Simulation summary

[EAM (force field)] AuPt3 (space group I4/mmm): volume = 15.5 Å³/atom
[rigid-ion Morse (force field)] columbite-type stannic oxide, +1.2% uniaxial strain along [001]: volume = 11.9 Å³/atom; vs measured: unstrained SnO2 (P42/mnm): volume = 11.91 Å³/atom (diffraction)